Tables give the electron affinity of dysprosium as 1.5 kJ/mol.

Ytterbium has no positive electron affinity: its atomic anion is unbound.

The measured electron affinity of lutetium is 23 kJ/mol.

The electron affinity of the hafnium atom is 17 kJ/mol.

The electron affinity of tantalum is 32 kJ/mol.

Tables give the electron affinity of tungsten as 79 kJ/mol.

In the gas phase, rhenium has an electron affinity of 5.8 kJ/mol as a free atom.

In the gas phase, osmium has an electron affinity of 104 kJ/mol as a free atom.

The element iridium has an electron affinity of 151 kJ/mol.

What is the electron affinity of platinum? It is 205 kJ/mol.